First-principles data

Within r2SCAN meta-GGA, a scheelite-type CaMoO$_4$(101) slab is found to have a γ$_{surf}$ of 0.67 J m-2.
Valence-band holes in Sb$_4$Se$_3$ (R$\bar{3}$m) was studied in HSE06 + SOC, where its S (600 K, doping 1e+18 cm⁻³) equals 35 μV/K, its S (600 K, doping 1e+19 cm⁻³) equals 35 μV/K and its S (600 K, doping 1e+20 cm⁻³) equals 26 μV/K.
Sm$_3$WO$_6$(BO$_3$) (P6$_3$) was studied in r2SCAN meta-GGA, where its maximum TSM electromechanical coupling k² equals 3.8 %, its largest effective e$_{31}$ of a substrate-clamped film equals 0.51 C m⁻² and its (e$_{31}$,f²/ε)_max equals 2.0 GPa.
V$_4$O$_5$ (I4/m) was studied in r2SCAN+U, where its site magnetic moment (max.) equals 1.78 Bohr magnetons, its J$_s$ equals 0.00 T and its lowest energy among non-FM spin configurations, referenced to FM equals -214 meV per magnetic atom.
SrPd$_2$F$_{11}$ (I4/mcm) was studied in r2SCAN meta-GGA, where its product of resistivity and electron mean free path along the least favourable axis equals 177 ×10⁻¹⁶ Ω m² and its charge-current spin polarization P$_j$ equals -100 %.
Ni(001) on O-ended PtCoO2(01−11) (delafossite structure) was studied in r2SCAN+rVV10, where its separation work equals 2.89 J m-2, its work of adhesion (limited to the metal's work of cohesion) equals 2.89 J m-2, its θ$_c$ equals 90 degrees and its equilibrium interfacial distance d$_0$ equals 1.33 angstrom.
Sr2MgRh3Zn4 (P-4m2) was studied in r2SCAN meta-GGA, where its N(E$_F$) equals 0.41 per eV per atom.
Li2CeAmMo4O16 (P-4) was studied in r2SCAN+U, where its cell volume per atom equals 13.0 A^3/atom.
Na$_2$TeBr$_6$ (R$\bar{3}$) was studied in r2SCAN+rVV10, where its Pugh's ductility index (B/G) equals 1.81, its longitudinal sound velocity v$_L$ equals 2.46 km s⁻¹, its speed of sound (transverse waves) equals 1.39 km s⁻¹, its Debye sound velocity v$_D$ equals 1.54 km s⁻¹, its Θ$_D$ equals 147 K and its minimum phonon thermal conductivity equals 0.30 W m⁻¹ K⁻¹.
Rb$_3$PbSn$_2$Cl$_9$ (P$\bar{3}$m1) was studied in r2SCAN+rVV10 shifted to the HSE06 gap, where its long-wavelength index of refraction equals 2.07, its ε$_{inf}$ equals 4.28, its RI at 589 nm equals 2.33, its zero-frequency electronic birefringence Δn(0) equals 0.015, its birefringence Δn at 589 nm equals 0.048 and its energy at which direct absorption first reaches 1 per micrometre equals 1.71 eV.
Within HSE12s, anti-ThCr2Si2-type La$_2$BiO$_2$ is found to have a density of electronic states g(E) within roughly 0.4 eV on either side of the Fermi level of 0.147 states/eV per atom.
Cu$_2$Au$_4$AlSb (R$\bar{3}$m) was studied in r2SCAN meta-GGA, where its product of resistivity and electron mean free path along the least favourable axis equals 11.5 ×10⁻¹⁶ Ω m².
Pr$_3$TaO$_7$ (Cmcm) was studied in r2SCAN meta-GGA, where its mean Bader atomic volume of praseodymium equals 17.2 Å³, its mean Bader atomic volume of tantalum equals 8.9 Å³ and its mean Bader atomic volume of oxygen equals 14.4 Å³.
Within r2SCAN meta-GGA, Y12Cu6Ga (Im-3) is found to have a plasma frequency of 1.59 eV, a root mean square (RMS) electron velocity on the Fermi surface of 2.40 ×10⁵ m/s and a ρλ of 50.0 ×10⁻¹⁶ Ω m².
Within r2SCAN+rVV10, UHBrCl (R3m) is found to have a total magnetic moment per atom of 0.00 μB/atom.
Within r2SCAN meta-GGA, Zn$_3$Sn (P$\bar{1}$) is found to have a B$_0$ of 58 GPa.
La$_5$AlS$_4$ (I4/m) was studied in r2SCAN+rVV10, where its abs. cross section per particle volume (small sphere in water, 400–700 nm) equals 29 μm²/μm³ and its abs. cross section per particle volume (small sphere in water, 700–1350 nm) equals 11 μm²/μm³.
Within r2SCAN meta-GGA, CHA-type SiO$_2$ is found to have a NN Si–O separation of 1.61 angstrom.
a La$_3$Co$_2$Zn$_2$(100) slab (C2/m) (terminated by La over Co) was studied in r2SCAN meta-GGA, where its E$_{vac}$ − E$_F$ equals 2.98 eV.
Within r2SCAN+rVV10, amorphous silicon-hydrogen (74 at.% Si and 26 at.% H, 2.272 g/cm3) (remark: a learned potential made the glass; this method failed its lab check; its conductivities tend to be low) is found to have a thermal conductivity at 600 K from Allen-Feldman theory of 0.651 W m⁻¹ K⁻¹.
Ba-I was studied in PBE+D3, where its cell volume per atom equals 59.6 A^3/atom. In experiments on it, the volume is 62.50 Å³/atom (5 K, diffraction).
Within r2SCAN meta-GGA, CrN (F$\bar{4}$3m) is found to have an orbital-resolved DOS at E$_F$ for Cr 3d (eV⁻¹ per Cr atom) of 0.46 and an orbital-resolved DOS at E$_F$ for N 2p (eV⁻¹ per N atom) of 0.11.
Ba$_2$Lu$_2$O$_5$ (P4/mmm) (under an applied pressure of 12 GPa) was studied in r2SCAN meta-GGA, where its min. optical phonon freq. at Γ (imag. as negative) equals 72.91 cm^-1, its ε$_∞$ (isotropic average) equals 4.204, its orientationally averaged refractive index in the long-wavelength limit equals 2.050 and its birefringence Δn (n$_e$ − n$_o$) equals 0.052.
SrAm$_2$Se$_4$ (I$\bar{4}$2d) was studied in r2SCAN+rVV10, where its strontium electric field gradient (V$_{zz}$) equals 2.36 ×10²¹ V/m², its asymmetry parameter of the electric field gradient at Sr equals 0.00, its absolute value of the nuclear quadrupole coupling constant of strontium equals 17.4 MHz, its highest ν$_{NQR}$(Sr) equals 2.90 MHz, its selenium electric field gradient (V$_{zz}$) equals 3.10 ×10²¹ V/m² and its asymmetry parameter of the electric field gradient at Se equals 0.87.